With DFT (r2SCAN), we obtain for Zr4S5 [C2/m, #12] a least plasma energy over polarisations of 0.90 eV, a ratio of the second-greatest to the greatest of the three principal plasma energies of 0.38, a share of sunlight that a flat surface absorbs of 41 %, a transmittance of daylight through a film 10 nm thick of 32 %, a plasmonic quality −ε1/ε2 at 633 nm of 0.65 and a reflectance at 633 nm of 69 %.

With r2SCAN with HSE06 band edges, we obtain for the Ta interstitial in trigonal yttrium oxyfluoride (remark: further charges may be stable) a unpaired electrons (charge +5) of 0.00, a unpaired electrons (charge +3) of 2, a unpaired electrons (charge +2) of 1 and a unpaired electrons (charge +1) of 0.00.

Calculations on NaHoS2 [R-3m] with DFT (r2SCAN) yield a rms displacement along one axis at 298 K (Na) of 0.129 Å, a rms displacement along one axis at 298 K (Ho) of 0.084 Å and a rms displacement along one axis at 298 K (S) of 0.088 Å.

With r2SCAN with HSE06 band edges, we obtain for an Au antisite on the Ba site in BaSr4Au2O8 [I4/mmm, #139] (optimal growth conditions for forming the defect) (remark: further charges may be stable) a formation energy with Fermi level at valence band top (charge +1) of 1.13 eV, a formation energy with Fermi level at valence band top (charge 0) of 2.49 eV and a formation energy with Fermi level at valence band top (charge -1) of 3.95 eV.

Calculations on In6NP4As [R3, #146] (biaxial ε∥ = -1%, (0001) plane) with r2SCAN+rVV10 yield a volume of 23.5 Å³/atom.

With r2SCAN+rVV10, we obtain for CuBe2GaTe4 [I-42m, #121] (600 K) a frequency below which heat is carried (50%) of 47 cm-1 and a frequency below which heat is carried (90%) of 96 cm-1.

With DFT (r2SCAN), we obtain for FeRh2Zn [P4/mmm, #123] a volume of 13.3 Å³/atom.

Calculations on In2SiTe [I-42d, #122] with r2SCAN+rVV10 yield an energy of formation of -0.14 eV/atom.

Calculations on CaPb2TeO6 [R3] with hybrid DFT (HSE06) yield a calculated least direct gap of 4.25 eV, a density of 6.16 g/cm³ and an energy above competing phases of 42 meV/atom. As measured, CaPb2TeO6 (monoclinic) has a density of 7.888 g/cm³ (X-ray density).

With DFT (LDA), we obtain for Pb4Se5S [C2/m, #12] (remark: doubtful: it includes the strain energy of another functional's geometry) an energy of formation of -0.30 eV/atom.

With MACE-MPA-0 (machine-learned potential), we obtain for PbTiO3 (PTO) [P21/m, #11] a volume of 16.6 Å³/atom. Measurements on PbTiO3 (P4mm) find a volume of 12.68 Å³/atom (298 K, diffraction).

With DFT (r2SCAN), we obtain for Mg7Au2Ga [P3m1, #156] a shear modulus of 23.6 GPa, a Young's modulus of 62.2 GPa, a Poisson ratio of 0.32, a density of 5.07 g/cm³, a hydrostatic bulk modulus of 56.6 GPa and a universal anisotropy index of 0.66.

Calculations on Li16Nb2ON8 [R-3, #148] with DFT (r2SCAN) yield an energy above hull of 0.0 meV/atom, a cohesive energy of 3.96 eV/atom and a density of 2.74 g/cm³.

With r2SCAN+U shifted to the HSE06 gap, we obtain for CaLa9Cr5Ti5O30 [P1, #1] a calculated onset above band gap of 0.13 eV, an onset of direct absorption at 10 per μm of 1.94 eV, a direct absorption at 589 nm of 7.3 per μm and an efficiency of an ideal solar cell 0.5 μm thick by direct absorption of 25.2 %.

With r2SCAN+rVV10, we obtain for AgCmTe2 [P-421m, #113] an electron density of states mass of 0.70 m_e, an effective density of conduction states at 300 K of 1.5e+19 per cm³, a distance to the next conduction band of its spin of 0.03 eV, a hole mass of 0.50 m_e, a hole density of states mass of 0.52 m_e and an effective density of valence states at 300 K of 9.4e+18 per cm³.

With r2SCAN+rVV10, we obtain for MgCdTe2 [Pmc21, #26] a field gradient Vzz (Mg) of 0.078 ×10²¹ V/m², a field gradient's asymmetry (Mg) of 0.83, a quadrupole coupling size (Mg) of 0.375 MHz, a highest NQR line (Mg) of 0.102 MHz, a field gradient Vzz (Cd) of -0.30 ×10²¹ V/m² and a field gradient's asymmetry (Cd) of 0.87.

With hybrid DFT (HSE06), we obtain for SnF3 [Fm-3m, #225] a calculated band gap of 4.13 eV.

With DFT (r2SCAN), we obtain for MgHf2In [P4/mmm] a nearest neighbours (Hf–Hf) of 3.08 Å and a nearest neighbours (Mg–In) of 3.08 Å.

With DFT (r2SCAN), we obtain for Mg6AgIn5 [Cmmm] a nearest neighbours (Mg–In) of 3.01 Å, a nearest neighbours (Mg–Ag) of 3.05 Å and a nearest neighbours (In–In) of 3.16 Å.

Calculations on La3MoN5 [I4/mcm] with DFT (r2SCAN) yield a mean electron mass of 1.20 m_e.

With MACE-MPA-0 (machine-learned potential), we obtain for SrPdAuSi2 [I-4m2, #119] (uniaxial [110] strain of +2.4%, laterally clamped) an energy relative to the unstrained cell of 3.779 meV/atom and a uniaxial stress, positive in tension of 2.512 GPa.

With DFT (r2SCAN), we obtain for an As substitutional on Ir in IrAl3 [P63/mmc, #194] (25% As doping) a mean distance from the doped site to its 11 nearest neighbours of 3.270 Å and a change in volume per atom of 8.966 %.

With optB88-vdW, we obtain for CsVP2S7 [C2] a largest spin moment on one atom of 1.811 μB.

Calculations on Hf2SiO6 [P-1, #2] with DFT (r2SCAN) yield a density of 7.44 g/cm³, an energy above competing phases of 81 meV/atom and a cohesive energy of 7.31 eV/atom.